Calculated properties

alpha-SnS (space group Pnma), -1% biaxial strain in the (100) plane; PBEsol (remark: doubtful: it relaxed to a cell whose proportions differ from the given one's by over 8%); volume: 23.2 A^3/atom; vs measured: unstrained SnS (Pnma): volume 24.54 Å³/atom (diffraction)
BaMg4Ge3 (space group P4/mmm, #123); r²SCAN + spin-orbit coupling (remark: The undoped crystal's own electrons and holes change the coefficient by 10 μV/K or more up to 10²⁰ per cm³ at 300 K, up to 10²¹ at 600 K and up to 10²¹ at 900 K, and the second set's often at heavier doping and lower temperature too. Those values hang on the overlap, and on giving electrons and holes the same relaxation time. r2SCAN can close a real gap. HSE06 gives these bands no gap); intrinsic Seebeck coefficient along the a axis at 300 K: 36 μV/K; intrinsic Seebeck coefficient along the a axis at 600 K: 45 μV/K; intrinsic Seebeck coefficient along the a axis at 900 K: 38 μV/K; Seebeck coefficient along c at zero doping and T = 300 K: 21 μV/K